{"compound": "calcium cobalt iron oxide (Ca2CoFeO6)", "space_group": "I4/m", "method": "r²SCAN+U", "ρ [g/cm³]": 4.52, "E_compound − E_competing phases [meV/atom]": 66, "density of states at the Fermi level [per eV per atom]": 0.04}
{"compound": "tin titanium oxide (SnTi2O6)", "space_group": "C222", "method": "DFT-PBE", "ρ [g/cm³]": 2.677, "average distance from each atom to its closest neighbor [Å]": 1.832, "cell length a [Å]": 5.786, "lattice constant b [Å]": 10.32, "lattice parameter c [Å]": 6.448, "Sn-site bond length averaged over the 4 nearest neighbours [Å]": 1.953}
{"compound": "Heusler-type trimanganese silicide", "method": "DFT-PBE", "G [GPa]": 101, "elastic modulus (E) [GPa]": 260}
{"compound": "MgGeCS", "space_group": "Pmm2", "method": "rSCAN", "remark": "doubtful", "mh* (harmonic average over directions) [mₑ]": 0.782}
{"compound": "copper iron chloride (CuFeCl4)", "space_group": "P-42c", "method": "a study of an altermagnet's splitting in HSE06 (with r²SCAN's k-mesh correction)", "HSE06 mean altermagnetic band splitting [eV]": 0.045}
{"compound": "Li2HgGeTe4", "space_group": "Pm", "method": "DFT-r2SCAN", "ρ [g/cm³]": 5.14, "E_compound − E_competing phases [meV/atom]": 68, "E_coh [eV atom⁻¹]": 2.53, "density of states at the Fermi level [per eV per atom]": 0.21}
{"compound": "zirconium titanium telluride (ZrTiTe4)", "system": "two-dimensional (2D) nanosheet, in-plane εxx = εyy = +1.2%", "method": "r²SCAN+D3(BJ)-ATM", "remark": "doubtful", "lowest ω_opt(Γ) (< 0 if imaginary) [cm^-1]": 67.19}
{"compound": "magnesium oxide", "space_group": "Fm-3m", "system": "[001], [110] shear strain component = +3%", "measured": "unstrained MgO (periclase, Fm-3m): bulk modulus 159.9 GPa (single crystal, 298 K, isothermal, ultrasonic interferometry)", "method": "DFT-PBEsol", "bulk elastic modulus [GPa]": 158}
{"compound": "K3NaW2Tc2O12", "space_group": "R-3m", "method": "r²SCAN+rVV10", "max. atomic moment [μ_B]": 1.22, "volume magnetization μ0M [T]": 0.00, "energy gain of the FM state over the most stable alternative spin configuration [meV per magnetic atom]": -348}
{"compound": "zinc-blende ZnTe", "system": "+1.6% biaxial strain in (001), no Poisson relaxation", "method": "Stillinger-Weber (force field)", "lowest ω_opt(Γ) (< 0 if imaginary) [cm^-1]": 270.9}
{"compound": "orthorhombic SrNbO3", "system": "[010], [100] shear strain component = +3.6%", "method": "DFT-PBE", "computed band gap Eg [eV]": 0.00}
{"compound": "manganese molybdate", "space_group": "C2/m", "method": "r²SCAN+rVV10", "magnetic moment [Bohr magnetons per atom]": 0.00}
{"compound": "cubic double perovskite Sr2MnTeO6", "method": "DFT-HSE06", "computed Eg^dir [eV]": 2.37, "ρ [g/cm³]": 5.80}
{"compound": "rubidium titanium iodide (RbTiI3)", "space_group": "Pnma", "method": "r²SCAN+rVV10", "magnetic moment [Bohr magnetons per atom]": 0.00}
{"compound": "2H-aluminum nitride", "measured": "AlN (F-43m): highest zone-centre phonon 646 cm⁻¹ (film, infrared spectroscopic ellipsometry)", "method": "DFT-PBEsol", "remark": "without LO-TO splitting", "top zone-centre optical mode [cm^-1]": 718}
{"compound": "perovskite BaUS3", "method": "DFT-PBE", "computed band gap Eg [eV]": 0.00}
{"compound": "CsScTe3", "space_group": "Cmcm", "method": "DFT-HSE06", "computed Eg^dir [eV]": 1.27}
{"compound": "sodium strontium copper phosphide (NaSrCu2P2)", "space_group": "P-6m2", "method": "DFT-r2SCAN", "electrical resistivity of a square nanowire 8 nm wide at 300 K (r2SCAN) [μΩ cm]": 20.5}
{"compound": "Ti2NH", "space_group": "I41/amd", "method": "DFT-r2SCAN", "ρ [g/cm³]": 4.89, "E_coh [eV atom⁻¹]": 5.34, "density of states at the Fermi level [per eV per atom]": 0.48}
{"compound": "W2S3Te", "space_group": "Pmc21", "system": "two-dimensional (2D) nanosheet, 2L", "method": "PBE+D3(BJ)", "energy of cleavage [J m-2]": 0.64}
{"compound": "anti-NiAs-type niobium nitride", "system": "+2% biaxial strain in (0001), no Poisson relaxation", "measured": "unstrained NbN (Fm-3m): electron–phonon coupling constant 0.906 (by McMillan's formula); unstrained NbN (cubic, Fm-3m): resistivity 58 μΩ cm; unstrained NbN (fcc, Fm-3m): resistivity 78 μΩ cm", "method": "DFT-r2SCAN", "lowest ω_opt(Γ) (< 0 if imaginary) [cm^-1]": 151.5, "phonon resistivity ρph perpendicular to c at T = 300 K [μΩ cm]": 22.35, "phonon-limited resistivity along the c axis at 300 K [μΩ cm]": 17.61, "electron-phonon mass enhancement parameter λ": 0.210, "conduction-electron mean free path at 300 K [nm]": 13.03}
{"compound": "cesium gold sulfide (CsAuS)", "space_group": "Cmcm", "method": "DFT-PBE", "ρ [g/cm³]": 5.51, "E_compound − E_competing phases [meV/atom]": -21, "E_coh [eV atom⁻¹]": 3.08}
{"compound": "CdZnS2", "space_group": "P-4m2", "system": "-2.4% biaxial strain in the (001) plane", "method": "RPBE", "lowest ω_opt(Γ) (< 0 if imaginary) [cm^-1]": 67.03}
{"compound": "cesium chromium fluoride (CsCrF3)", "space_group": "P3121", "method": "r²SCAN+U", "max. atomic moment [μ_B]": 3.09, "volume magnetization μ0M [T]": 0.56}
{"compound": "calcium zinc nitride (Ca3ZnN4)", "space_group": "P4/nmm", "method": "DFT-r2SCAN", "volume [Å^3/atom]": 14.8}
{"compound": "Na-Au-In compound Na2AuIn", "space_group": "F-43m", "method": "a learned potential, on a structure that the potential relaxed and DFT didn't", "V_MLIP (MLIP-relaxed geometry, not DFT-relaxed) [Å^3/atom]": 20.96, "energy of formation ΔEf from a machine-learned interatomic potential at the geometry optimized with that potential rather than DFT [eV atom⁻¹]": -0.189, "energy relative to competing phases from a machine-learning potential, on a geometry optimized with the potential but not with DFT [meV/atom]": 47}
{"compound": "Rb3Cl2Br", "space_group": "P-6m2", "method": "DFT-PBE", "cell length a [Å]": 4.668, "lattice parameter c [Å]": 12.52}
{"compound": "rubidium gold sulfide (RbAuS3)", "space_group": "C2/c", "method": "r²SCAN+rVV10", "magnetic moment [Bohr magnetons per atom]": 0.00}
{"compound": "cesium palladium iodide (Cs2PdI4)", "space_group": "P4/mmm", "method": "DD-r²SCANH with spin-orbit coupling", "computed band gap Eg [eV]": 2.92}
{"compound": "scandium nickel silicide (ScNiSi)", "space_group": "P-6m2", "measured": "ScNiSi (Pnma): volume 14.81 Å³/atom (diffraction)", "method": "DFT-r2SCAN", "volume [Å^3/atom]": 14.9}
{"compound": "Al2AsP", "space_group": "P-4m2", "system": "1/1 SL", "method": "DFT-PBEsol", "ρ [g/cm³]": 3.058, "average distance from each atom to its closest neighbor [Å]": 2.402, "cell length a [Å]": 3.945, "lattice parameter c [Å]": 5.578, "average nearest-neighbor distance around P (CN = 4) [Å]": 2.388, "average nearest-neighbor distance around As (CN = 4) [Å]": 2.444}
{"compound": "VSn2S3Se3", "space_group": "Cm", "system": "two-dimensional (2D) nanosheet, 2L", "method": "PBE+D3(BJ)", "energy of cleavage [J m-2]": 0.36}